First-principles data

r2SCAN+rVV10 gives tetragonal CaMnBi2 in P4/nmm, #129 a 3d-projected electron count per Mn site in the occupied bands of 5.5, a barycentre of the filled part of the Mn 3d band referenced to the Fermi energy of -3.83 eV, a 6s-projected electron count per Bi site in the occupied bands of 1.8, a barycentre of the filled part of the Bi 6s band referenced to the Fermi energy of -11.00 eV, a 6p-projected electron count per Bi site in the occupied bands of 4.1 and a barycentre of the filled part of the Bi 6p band referenced to the Fermi energy of -2.58 eV.
r2SCAN+rVV10 predicts that amorphous Sb48Ge12Te40 (remark: a learned potential made the glass; this method failed its lab check; its conductivities tend to be low) has an Allen-Feldman thermal conductivity at room temperature of 0.151 W m-1 K-1 and a thermal diffusivity α at room temperature of 0.125 mm²/s.
r2SCAN+rVV10 predicts that tetragonal Ag2ZnGeTe4 in I-4, #82 has an energy separation between the two highest valence bands of 0.08 eV.
r2SCAN meta-GGA gives trigonal BiAlTeO6 in P312, #149 a B0 of 156 GPa.
DFT (PBEsol) predicts that monoclinic Cs4Cd2Se3S in Cm, #8 has a B0 of 20 GPa.
r2SCAN's bands fitted to HSE06's (with spin-orbit coupling) predicts that orthorhombic ZnSb2 in Pna2_1, #33 (temperature: 600, bands: hse06, carriers: electrons, doping: 19) has an input bandgap (HSE06+SOC) of 1.17 eV.
r2SCAN meta-GGA predicts that ScMnRhSi2 in I-4m2 has a heat of formation of -0.84 eV atom⁻¹.
LAK gives gaspéite (NiCO3) a unit-cell parameter a of 4.635 Å and a lattice constant c of 14.845 Å. Measurements on NiCO3 (R-3c) find a = 4.598, c = 14.723 Å (calcite type, 299 K, X-ray diffraction).
r2SCAN meta-GGA gives the (131) surface plane of orthorhombic Zr2Ru5Si3 in Cmc2_1, #36 a surface energy σ of 2.36 J m⁻².
r2SCAN meta-GGA predicts that orthorhombic PdPt3Ga2 in Pmc2_1, #26 has a real part of the dielectric constant at a wavelength of 633 nm of -6.7 and an absorptive part ε2 of the complex permittivity for 633 nm light of 23.
HSE06 with spin–orbit coupling predicts that holes in Hg2CdTe2Se in Cmc21 has a peak relaxation-time-normalized power factor at room temperature of 4.4 ×10¹⁰ W/(m K² s), a peak relaxation-time-normalized power factor at 600 K of 13 ×10¹⁰ W/(m K² s) and a peak relaxation-time-normalized power factor at 900 K of 22 ×10¹⁰ W/(m K² s).
r2SCAN meta-GGA predicts that cubic Hf2TcIn in Fm-3m, #225 has a modulus of rigidity of 46 GPa and a Young's modulus (Y) of 126 GPa.
r2SCAN meta-GGA predicts that orthorhombic K3GdGe3O8(OH)2 in Pnma, #62 has a magnetization M of 0.37 μ_B/atom.
r2SCAN with spin–orbit coupling gives monoclinic RbHBrCl in Cm, #8 a hole-band spin splitting of 51 meV, a k-linear spin-splitting coefficient of the valence band of 0.34 eV Å and a spin splitting of the conduction band of 0.00 meV.
r2SCAN meta-GGA predicts that SrGaPO in P3m1 has a volume per atom of 19.7 Å3/atom.
r2SCAN meta-GGA predicts that orthorhombic MnPt3Cu in Cmcm, #63 has a density of states at the Fermi level with spin-orbit coupling of 0.49 per eV per atom and a cohesive energy with SOC of 4.90 eV atom⁻¹.
MACE-MPA-0 (machine-learned potential) gives cubic In2Ge2O7 a volume per atom of 10.9 Å3/atom. When In2Ge2O7 (C2/m) is measured, the volume is 12.54 Å³/atom (diffraction).
r2SCAN+rVV10 with HSE06 band edges gives the cubic GaN(110)/cubic SrTiO3(110) heterojunction a valence band offset (GaN relative to SrTiO3) of 1.37 eV and a conduction band offset (GaN relative to SrTiO3) of 1.03 eV. Measurements on the interface of GaN with SrTiO3 find a valence band offset of 0.1 eV (GaN's edge is the higher, MBE film, XPS) and a conduction band offset of 0.2 eV (GaN's edge is the higher, MBE film, XPS).
r2SCAN+rVV10 with HSE06 band edges gives bixbyite-structured Sc2O3(110) with an Ir(001) overlayer a Schottky barrier to the conduction band of 2.74 eV.
r2SCAN with HSE06 band edges gives a F atom occupying an O lattice site in cubic SrLa2O4 in Fd-3m, #227 (remark: further charges may be stable) a charge-state transition level (-/+) referenced to the VBM of 4.87 eV and a charge-state transition level (-/+) under the CBM of 0.28 eV.
r2SCAN+rVV10 shifted to the HSE06 gap predicts that orthorhombic CsBaVS4 in Pnma, #62 has a long-wavelength limit of the optical refractive index n∞ of 2.31, an electronic part of the relative permittivity (εel) of 5.34, a real part of the complex refractive index at 589 nm of 2.54, a long-wavelength birefringence of 0.033, a birefringence at 589 nm of 0.091 and a threshold energy for direct absorption of 1 per micrometer of 2.56 eV.
r2SCAN+rVV10 gives a tetragonal InGaAs2(100) [zincblende (110)]/tetragonal InGaP2(100) [zincblende (110)] junction a work of separation (WoS) of 1.76 J m⁻², a minimum distance across the interface of 2.36 Å and a potential energy step across the interfacial dipole layer of -0.10 eV.
r2SCAN meta-GGA predicts that the (201) surface plane of ε-CoSi (ISPIN = 1) has a surface energy σ of 2.27 J m⁻².
r2SCAN+D4 gives the (10-1) surface plane of monoclinic TiTe3 in P2_1/m, #11 a surface energy σ of 0.20 J m⁻².
r2SCAN+U predicts that MnAsO4 in Pnc2 has an electron effective mass along [001] of 2.0 mₑ and an electron effective mass along [010] of 3.6 mₑ.
HSE06 hybrid DFT predicts that monoclinic SrCaN4 in C2, #5 (uniaxial [010] strain of -1%) has a wavenumber of the lowest-lying optical phonon at the Brillouin zone centre (negative if imaginary) of 129.1 cm⁻¹.
r2SCAN+rVV10 predicts that monoclinic BaV2F12 in C2, #5 has an electron effective mass along [010] of 27 mₑ and a conduction-band effective mass along a of 35 mₑ.
r2SCAN+U gives tetragonal CuMg30MnO32 in P4/mmm, #123 a heat of formation of -2.94 eV atom⁻¹.
PET-OMat-S (machine-learned potential) predicts that monoclinic Zr3Pt2Si4 in C2/m, #12 has a heat of formation of -0.95 eV atom⁻¹.
r2SCAN+rVV10 predicts that a neutral H interstitial in triclinic AlBr4 in P-1, #2 (30-atom simulation cell, with respect to the elemental phases) (remark: doubtful: it includes the strain energy of another functional's geometry) has an energy of formation of 2.23 eV.
r2SCAN with spin–orbit coupling gives hole transport in 57R-SiC a Seebeck coefficient at 900 K and a carrier concentration of 1e+18 cm⁻³ of 752 μV K⁻¹, a Seebeck coefficient at 900 K and a carrier concentration of 1e+19 cm⁻³ of 554 μV K⁻¹, a Seebeck coefficient at 900 K and a carrier concentration of 1e+20 cm⁻³ of 357 μV K⁻¹ and a Seebeck coefficient at 900 K and a carrier concentration of 1e+21 cm⁻³ of 168 μV K⁻¹.
r2SCAN+rVV10 predicts that rhombohedral LiGe3SbTe5 in R3m, #160 has a B0 of 38 GPa.